At the r²SCAN+rVV10 with HSE06 band edges level, antisite cadmium on the mercury sublattice in HgCdS2 (Pna21) (at the chemical potential limit most favorable to the defect) shows an E_form at the VBM (q = +2) of 0.61 eV and an E_form at the VBM (q = 0) of -0.10 eV.
At the r2SCAN level, the ScRh/cadmium selenide (0001) contact shows an interfacial energy γ of -0.24 J/m2.
According to r2SCAN, the silica–HfTi interface (remark: a learned potential made the glass) has an EWF of 3.70 eV, a Φm,vac (separated metal slab) of 3.42 eV and an unrelaxed work of separation of 3.73 J/m2.
At the r2SCAN level, NpPtPH (P3m1) shows a main component Vzz of the EFG tensor at P of -5.41 ×10²¹ V/m², an EFG asymmetry parameter η at the P site of 0.00 and a main component Vzz of the EFG tensor at H of 0.01 ×10²¹ V/m².
At the AM05 level, a neutral Mo vacancy in La2GeMoO8 (I-4) (48-atom cell, from the pure elements) (remark: doubtful: it includes the strain energy of another functional's geometry) shows a formation energy of 17.13 eV.
At the r2SCAN level, CuGeTeO6 (C2/c) shows an E_above_hull of 36 meV/atom, a cohesive energy of the solid of 4.19 eV per atom, a volumetric mass density of 6.14 g cm⁻³ and a formation energy E_f calculated with spin–orbit coupling (SOC) of -1.175 eV per atom.
According to r²SCAN with HSE06 band edges, interstitial H in Zn3Mo2O9 (P21/m) (in the growth that favours it most) has an E_form at the VBM (q = +1) of -1.67 eV, an E_form at the VBM (q = 0) of 1.72 eV, an E_form at the VBM (q = -1) of 5.37 eV and an E_form at the VBM (q = -2) of 10.28 eV.
Measurements on YInO3 (P63cm) find a band gap of 3.8 eV (powder, diffuse reflectance edge). According to HSE06, yttrium indium oxide (P63cm) has a computed Eg of 3.57 eV.
At the r2SCAN level, SrLa2O4 (Cmcm) shows a CBM effective mass of 0.89 m_e.
At the optB88-vdW level, Ag2TeI6 (R-3) shows an average volume per atom of 37.4 A^3/atom.
At the HSE06 level, a pair made of a carbon-on-boron substitution and a silicon-on-boron substitution in c-boron nitride shows an E_bind (positive = bound) for C_B¹⁺ + Si_B¹⁺ ⇌ (C_B–Si_B)²⁺ of -0.82 eV and an E_bind (positive = bound) for C_B¹⁻ + Si_B¹⁺ ⇌ (C_B–Si_B)⁰ of 1.95 eV.
At the r2SCAN level, Zr2Se3S (Pmn21) shows a Kurtz–Perry effective second-harmonic generation coefficient dKP of 12.9 pm/V, a largest nonlinear optical coefficient d with fundamental and second harmonic polarised in the same direction of 26.1 pm/V and a nonlinear optical Miller delta δM of 0.020 pm/V.
According to r2SCAN, Y6GeSe5 (C2/m) has a real part ε1 of the complex permittivity for 633 nm light of 1.3 and an imaginary permittivity ε″ at 633 nm of 1.8.
According to HSE06, Ruddlesden-Popper Sr2MoO4 has a DOS within ~0.2 eV of EF of 0.151 states/eV per atom.
According to r²SCAN+rVV10, SrCdSbBr (R-3m) has a CBM effective mass of 0.13 m_e.
According to r2SCAN, SrPt4Ge12 (Im-3) has a shortest Pt–Ge distance of 2.51 Å and a shortest Sr–Ge distance of 3.35 Å.
At the r²SCAN+rVV10 level, Rb3Y3PuSe8 (R-3m) shows an average Rb Bader charge of 0.80 e, an average Y Bader charge of 1.97 e, an average Pu Bader charge of 1.84 e and an average Se Bader charge of -1.27 e.
At the PBEsol+D4 level, Be2Zn5S7 (R3m) (+3% biaxial strain in the (0001) plane) shows an average volume per atom of 18.2 A^3/atom.
At the r²SCAN+rVV10 with HSE06 band edges level, an oxygen-on-bismuth substitution in SrMg2Bi2 (P-3m1) shows a ZPL energy for hole capture by the 0 charge state of 0.62 eV, a relaxation energy for hole capture in charge state 0 of 0.27 eV, an average vibrational quantum for hole capture by a center of charge 0 of 32 meV, a Huang–Rhys factor (lower bound) for hole capture in the 0 charge state of 8.7, a classical hole capture barrier (q = 0) of 0.11 eV and a PL peak position for radiative hole capture by the 0 charge state of 0.35 eV.
At the r2SCAN level, Sr2P2S6 (P21/c) shows a centre wavenumber of the strongest Raman band of 384 1/cm, an integrated intensity of the strongest Raman line as a percentage of the total of 32, an absolute Raman scattering efficiency of the strongest line of 760 ×10⁻⁹ per cm per sr, a Raman efficiency (total) of 2400 ×10⁻⁹ per cm per sr and an isotropic average of the electronic dielectric tensor of 4.54.
At the r²SCAN+U level, Pb2V5O12 (P2/c) shows a stiffness matrix element C46 of 0.6 GPa.
According to r2SCAN, Y3Ni2Ge4 (C2/m) has a shear elastic modulus of 59.0 GPa, a Young's modulus E of 149 GPa, a Poisson ratio (ν) of 0.26, a volumetric mass density of 6.64 g cm⁻³, a hydrostatic bulk modulus of 102 GPa and an AU of 0.61.
According to HSE06, C on O's site in Cu2O (Pn-3m) has an emission FWHM at 300 K for electron capture in charge state 0 of 0.20 eV.
According to r2SCAN, ScZr2Ir3 (P4/mmm) has a reflectivity (450 nm) of 40 %, a reflectivity (550 nm) of 40 %, a reflectivity (633 nm) of 58 % and a reflectivity (650 nm) of 61 %.